DFT results

PET-OMAD, Reuss's bound at 300 K, on a structure that the potential relaxed and DFT didn't gives bcc Na a bulk elastic modulus of 7 GPa. In the lab, Na (Im-3m) shows a bulk modulus of 6.8 GPa (isothermal).

r²SCAN gives Hf3NiPt2Zn3 (space group P-62m) an imaginary part of the interband dielectric function at 3 eV of 13 and an imaginary part of the interband dielectric function at 5 eV of 8.9.

r²SCAN gives orthorhombic hafnium zirconium phosphide Hf2ZrP (space group Cmcm) an elastic stiffness C44 of 68.9 GPa, an elastic stiffness C55 of 97.2 GPa and an elastic stiffness C66 of 78.1 GPa.

r²SCAN predicts that orthorhombic strontium palladium oxide Sr2PdO3 (space group Immm) has a nearest-neighbour Pd–O distance of 2.00 Å and a nearest-neighbour Sr–O distance of 2.47 Å.

GGA-PBEsol predicts that Sc2TlSe (space group R3m) has a cell volume per atom of 22.0 Å^3/atom.

r2SCAN0 gives Zn3Ta2O8 (space group C2/c) a calculated minimum direct band gap of 6.64 eV, a ρ of 7.24 g/cm^3 and an energy relative to competing phases of -4 meV atom⁻¹. When Zn3Ta2O8 (C2/c) is measured, the band gap is 4.5 eV (powder, UV-Vis diffuse reflectance).

r²SCAN predicts that Sr2MgSnO5 (space group Cmc21) has an energy above hull (E_hull) of 108 meV atom⁻¹, a crystal binding energy relative to isolated atoms of 5.14 eV atom⁻¹, a ρ of 5.33 g/cm^3 and a heat of formation with spin-orbit effects included of -2.605 eV atom⁻¹.

r²SCAN gives tetragonal hafnium iron silicide Hf4FeSi (space group P4/mcc) a ρλ product along the least favorable axis of 36.1 ×10⁻¹⁶ Ω m² and a spin polarization of the current of 16 %.

GGA-PBEsol gives orthorhombic lead titanium selenide PbTiSe3 (space group Amm2) (remark: doubtful) a CBM effective mass of 1.07 m_0.

r²SCAN predicts that orthorhombic intermetallic Sc5Ru6Al (space group Immm) has a formation energy of -0.57 eV atom⁻¹.

TM gives rhombohedral calcium nickel arsenide Ca2Ni3As (space group R-3m) (keeping the Ca2Rh3As lattice) a N(E) within ~0.2 eV of EF of 0.639 states/eV per atom.

GGA-PBEsol gives hexagonal magnesium rhodium silicide MgRhSi (space group P-62m) (remark: doubtful) an intrinsic resistivity at 300 K of 61.2 μΩ-cm.

HSE gives In2S2Se (space group I41md) a calculated min. direct gap of 2.740 eV.

r²SCAN gives monoclinic strontium scandium iridium oxide Sr2ScIrO6 (space group C2/m) a ρλ product along the least favorable axis of 33.7 ×10⁻¹⁶ Ω m² and a spin polarization of the current of -100 %.

r2SCAN+rVV10 gives P-31m Ta2N(11-2-1) on Pm-3m Ti3InN(110) a work of separation of 4.43 J m⁻², a minimum interfacial distance of 2.07 Å and a contact potential difference Φ(film) − Φ(substrate) of 0.794 eV.

r²SCAN gives YRh2Ir3 (space group P6/mmm) a nearest-neighbour Ir–Ir distance of 2.61 Å, a nearest-neighbour Rh–Ir distance of 2.63 Å and a nearest-neighbour Y–Rh distance of 3.01 Å.

r²SCAN gives cubic intermetallic SrMg (space group Pm-3m) a bulk elastic modulus of 20 GPa.

r²SCAN gives monoclinic copper ruthenium oxide CuRuO4 (space group P2/c) a ρ of 6.31 g/cm^3, an energy relative to competing phases of 14 meV atom⁻¹, a crystal binding energy relative to isolated atoms of 4.46 eV atom⁻¹ and a N(EF) of 0.27 per eV per atom.

r²SCAN gives Y3ScZn8 (space group R3m) a Vzz(Sc) of -0.04 ×10²¹ V/m².

GGA-PBEsol predicts that tetragonal intermetallic V2Ir3In (space group P4/mmm) (remark: without LO-TO splitting) has a maximum zone-center phonon frequency (no LO-TO splitting) of 312 cm-1.

r2SCAN+D3(BJ) predicts that triclinic ordered Zn0.5Cd0.5AlBr4 (space group P1) (keeping the ZnCdAl2Cl8 lattice) has an average nearest-neighbor distance of 2.310 Å and a d_avg (Br site to first-shell neighbours) of 2.292 Å.

HSE predicts that a strontium-for-scandium substitution (site 1 of 3) in monoclinic ordered Sc0.375Ga0.125Al0.5N (space group Cm) (substituted fraction x = 1/6) has a substitution energy of 5.53 eV.

GGA-PBEsol predicts that tetragonal YAgOSe (space group P4/nmm) has a lowest zone-center optical phonon frequency (negative if imaginary) of 32.60 cm-1.

r²SCAN gives hexagonal intermetallic Sc3NiRu2In3 (space group P-62m) an elastic shear modulus of 33.2 GPa, a Young modulus of 91.1 GPa, a Poisson's ratio σ of 0.37, a ρ of 7.49 g/cm^3, a bulk modulus of 116 GPa and an elastic anisotropy (universal index) of 0.71.

r²SCAN gives Ti2W (space group I4/mmm) (+3% biaxial strain in the (001) plane) a cell length a of 3.320 Å, a lattice constant c of 9.126 Å, a ρ of 9.231 g/cm^3, an average nearest-neighbor distance of 2.738 Å, a minimum distance from Ti to its nearest neighbors of 2.738 Å and a relative change in the (001) interplanar spacing of -4.642 %.

r2SCAN+rVV10 gives Pm-3m HoTl(110) on P63/mmc Ru(10-11), fit 2 a work of separation of 3.74 J m⁻², a minimum interfacial distance of 2.65 Å and a contact potential difference Φ(film) − Φ(substrate) of -1.21 eV.

r2SCAN+rVV10 gives tetragonal strontium nickel carbide SrNiC (space group P4/nmm) a Drude plasma frequency of 3.70 eV, an RMS Fermi velocity of 4.55 ×10⁵ m/s, an interconnect figure of merit ρλ of 16.5 ×10⁻¹⁶ Ω m², a minimum plasma frequency of 1.36 eV, a maximum Drude plasma frequency of 4.43 eV and a resistivity–mean free path product along the best axis of 11.5 ×10⁻¹⁶ Ω m².

r2SCAN+U+rVV10 predicts that monoclinic NiSe2O5 (space group C2/c) has an energy above hull (E_hull) of 63 meV atom⁻¹ and a ρ of 4.75 g/cm^3.

r²SCAN gives CaFe2O4-type SrIn2O4 a Froehlich coupling parameter of the electron polaron of 1.26, a polaron binding energy E_pol (electron) of 81 meV, an electron polaron mass of 0.34 m_0 and an effective LO phonon energy ħω_LO of 63 meV.

r²SCAN gives orthorhombic ordered Ba0.5Sr0.5PdAs2 (space group Amm2) an imaginary part of the interband dielectric function at 3 eV of 7.6 and an imaginary part of the interband dielectric function at 5 eV of 7.5.

r²SCAN gives monoclinic zirconium selenide Zr2Se3 (space group C2/c) an elastic shear modulus of 47.7 GPa, a Young modulus of 119 GPa, a Poisson's ratio σ of 0.25, a ρ of 6.02 g/cm^3, a bulk modulus of 79.0 GPa and an elastic anisotropy (universal index) of 1.2.

HSE gives trigonal ordered Ba0.5Sr0.5PtGa (space group P-3m1) a calculated band gap Eg of 0.00 eV.